We ran r2SCAN+rVV10, with polar phonons by Feynman's polaron on BaY2Te4 [Pnma] and found that its mass of the electrons' large polaron is 0.563 mₑ and its mass of the holes' large polaron is 0.753 mₑ. We ran HSE06@PBE on rocksalt SrO (+2.25% biaxial strain in the (001) plane) and found that its theoretical smallest direct gap is 5.063 eV. As measured, unstrained SrO (NaCl structure, Fm-3m) has a smallest direct gap of 5.79 eV (2 K, at X). We ran DFT-PBEsol on Heusler HfNi2Al [Fm-3m] (on the lattice of HfNi2Ga) and found that its net moment is 0.00 μB/atom. When monoclinic Ba2 Ge1 Se4 [P2$_1$/m] is calculated with r2SCAN+rVV10 (remark: without LO-TO splitting), the top optical phonon is 291 cm-1. We ran DFT-HSE06 on cubic Ca3 N1 Sb1 [Pm$\bar{3}$m] (+1.6% uniaxial strain along [001]) and found that its theoretical band gap is 1.07 eV. When RhVO4 [Cmcm] is calculated with DFT-HSE06, the theoretical least direct gap is 0.49 eV. When tetragonal AgZn$_2$InSe$_4$ (silver zinc indium selenide) [I$\bar{4}$] is calculated with DFT-r2SCAN, the net moment is 0.00 μB/atom. When a film with its surfaces parallel to the (100) planes of intermetallic CoPd (about 8 Å thick ({110} on the underlying cubic axes)) is calculated with DFT-r2SCAN, the density of states within about 0.2 eV of the Fermi level is 0.856 states/eV per atom, the spin polarisation near the Fermi level is -68.41 % and the largest spin moment on one atom is 2.222 μB. When B2 NdHg is calculated with DFT-r2SCAN, the volume is 27.7 Å³/atom. Measurements on it find a volume of 26.98 Å³/atom (diffraction). When hexagonal Br1 K3 Mn1 O3 [P6$_3$/m] is calculated with DFT-r2SCAN, the density is 2.89 g/cm³ and the cohesive energy is 3.90 eV/atom. We ran DFT-PBEsol on wurtzite BeO [P63mc] and found that its elastic constant C33 is 474.2 GPa, its elastic constant C44 is 136.9 GPa, its Poisson's ratio (Hill average) is 0.213, its longitudinal speed of sound in a polycrystal is 11.84 km/s, its transverse speed of sound in a polycrystal is 7.149 km/s and its elastic Debye temperature is 1237 K. As measured, it has a C33 of 491.6 GPa (single crystal, 300 K), a C44 of 147.7 GPa (bromellite, single crystal), a Poisson's ratio of 0.201 (isotropic average of measured elastic constants), a longitudinal speed of sound of 12.05 km/s (bromellite, polycrystal, 298 K, ultrasonic interferometry), a transverse speed of sound of 7.03 km/s (ceramic, Thermalox grade, sample density 2.84 g/cm3) and a Debye temperature of 1173 K. We ran DFT-r2SCAN on triclinic As4 B1 Ge3 Ir1 [P1] and found that its net moment is 0.00 μB/atom.